DFT results

hybrid DFT (HSE06) run on Li₃NaCs₂Sb₂ in Pm, monoclinic finished: calculated Eg (direct) = 1.32 eV, calculated electronic band gap Eg with SOC included = 1.25 eV, calculated direct gap Eg,dir with spin-orbit coupling included = 1.25 eV
DFT (r2SCAN) run on hcp La in P6₃/mmc, hexagonal finished: bulk modulus B0 = 24 GPa [lab value: La (dhcp, P63/mmc): bulk modulus 24.3 GPa]
DFT (PBEsol) run on Tl₃ZnAsSe₄ in P1, triclinic, +1% isotropic strain within the (001) plane finished: average volume per atom = 28 Å³/atom
PET-OMat-S (machine-learned potential) run on ZrHf₃C₂N₂ in P4/mmm, tetragonal finished: heat of formation = -1.5 eV per atom
r2SCAN+rVV10 run on TiS2 in R-3m finished: modulus of rigidity = 20.3 GPa, Young's modulus of elasticity = 52.1 GPa, Poisson's ratio = 0.28, volumetric mass density = 3.11 g/cm3, modulus of hydrostatic compression = 31.2 GPa, A^U = 15 [lab value: TiS2 (P-3m1): density 3.22 g/cm³ (approximate), bulk modulus 45.9 GPa (by x-ray diffraction under pressure)]
DFT (r2SCAN) run on In₂La₂Ca₂N in I4₁/amd, tetragonal finished: bulk resistivity times mean free path along the axis where the product is largest = 132 ×10⁻¹⁶ Ω m²
SevenNet-0 (machine-learned potential) run on AlCuRu in P3̄m1, trigonal finished: wavenumber of the lowest-lying optical phonon at the Brillouin zone centre (negative if imaginary) = 70.25 cm^-1
r2SCAN+rVV10 run on tantalum nitride (101̄0) (P6̄m2)/hafnium oxide (001) (P4₂/nmc) interface (remark: this method failed a lab check: work of separation) finished: work of separation = 0.831 J m⁻²
DFT (r2SCAN) run on ScIr2Ga3 in Cmcm finished: bandwidth of hyperbolic dispersion = 0.00 eV, interband ε2 averaged over 800–2500 nm = 31
r2SCAN+U run on CuCaAs₂O₇ in P2₁/c, monoclinic finished: magnitude of e²qQ/h at the Cu site = 97.0 MHz, highest-frequency Cu NQR line = 49.4 MHz
r2SCAN+rVV10 run on In₅CuSe₄S₄ in P4̄2m, tetragonal finished: rms atomic displacement of copper per Cartesian direction at 298 K = 0.161 Å, rms atomic displacement of indium per Cartesian direction at 298 K = 0.116 Å, rms atomic displacement of selenium per Cartesian direction at 298 K = 0.113 Å, rms atomic displacement of sulfur per Cartesian direction at 298 K = 0.122 Å
r2SCAN+rVV10 shifted to the HSE06 gap run on ScLa₃Se₆ in Cmc2₁, orthorhombic finished: E_onset (direct absorption, α = 1/μm) = 2.78 eV, calculated absorption onset energy minus bandgap = 0.04 eV, E_onset (direct absorption, α = 10/μm) = 3.24 eV, optical absorption coefficient for vertical transitions at a wavelength of 589 nm = 0.00 per μm, photovoltaic efficiency limit of a 0.5 μm film from direct optical transitions = 7.4 %
Boltzmann equation in the hybrid HSE06 run on β-Ca₂SiO₄ in P2₁/c, monoclinic, temperature: 300 finished: HSE06-BTE ⟨κl⟩ at 300 K = 2.44 W m-1 K-1, HSE06-BTE phonon thermal conductivity at 300 K, minimised over all directions = 2.18 W m-1 K-1, ratio of largest to smallest principal lattice thermal conductivity at 300 K from the phonon Boltzmann equation at the HSE06 level = 1.30, mean frequency-normalised phonon linewidth at 300 K from HSE06 Boltzmann transport = 3.25 %, wave-like tunneling fraction of κL at 300 K from the Boltzmann transport equation with HSE06 = 28.69 %
DFT (r2SCAN) run on InCu₃ in Pmmn, orthorhombic finished: total magnetic moment per atom = 0.0 μB per atom
DFT (r2SCAN) run on PHS2 in Pna21 finished: total magnetic moment per atom = 0.0 μB per atom
DFT (r2SCAN) run on Sr2CaO3 in P-3m1 (remark: without LO-TO splitting) finished: highest Γ-point phonon frequency = 478 cm^-1
r2SCAN+U run on InMgCeBr₆ in P3̄1c, trigonal finished: heat of formation = -1.7 eV per atom
hybrid DFT (HSE06) run on RbVO₅P in P2₁2₁2₁, orthorhombic finished: calculated Eg (direct) = 4.38 eV
DFT (r2SCAN) run on VNiB in Cmcm finished: average volume per atom = 9 Å³/atom
DFT (r2SCAN) run on Sr3MgIrO6 in R-3c finished: μ_0M_s = 0.078 T
r2SCAN+rVV10 run on tin (100)/hafnium oxide (001) (baddeleyite type) stack (remark: this method failed a lab check: a work of adhesion's change between two substrates) finished: work of separation = 0.68 J m⁻², metal–substrate work of adhesion Wa (not exceeding 2σ_metal) = 0.68 J m⁻², contact angle θ = 81 degrees
DFT (r2SCAN) run on Be₂UBa₂P₄ in C2/m, monoclinic finished: bulk resistivity times mean free path along the axis where the product is largest = 228 ×10⁻¹⁶ Ω m², transport spin polarization Pt = 42 %
DFT (r2SCAN) run on BeAl2Te3Se in P1, -1.5% uniaxial strain along [100] finished: elastic strain energy = 0.839 meV per atom, uniaxial stress σ (positive in tension) = -0.642 GPa
DFT (r2SCAN) run on In₈Pd₄Ca in I4/mmm, tetragonal (remark: metallic, and in good metals electrons carry most of the heat) finished: K/μ = 2.44, longitudinal acoustic velocity = 3.99 km/s, vt = 2.06 km/s, Debye sound velocity vD = 2.30 km/s, ΘD = 250 K, amorphous limit of the lattice thermal conductivity = 0.60 W m-1 K-1